Formula & Space group & System & Method & Result & observed \\
\hline
ordered Hg0.4Mg0.6S & R3m & - & evGW0@r2SCAN & calculated E_gap 2.09 eV & - \\
petzite Ag3AuTe2 & - & start: r²SCAN & G0W0@r2SCAN & minimum direct gap from r²SCAN-based G₀W₀ 0.66 eV; direct QP gap minus fundamental QP gap (G_0W_0 from r2SCAN) 0.00 eV & band gap 0.58 eV (cubic petzite, powder, 300 K, UV-Vis-NIR diffuse reflectance) \\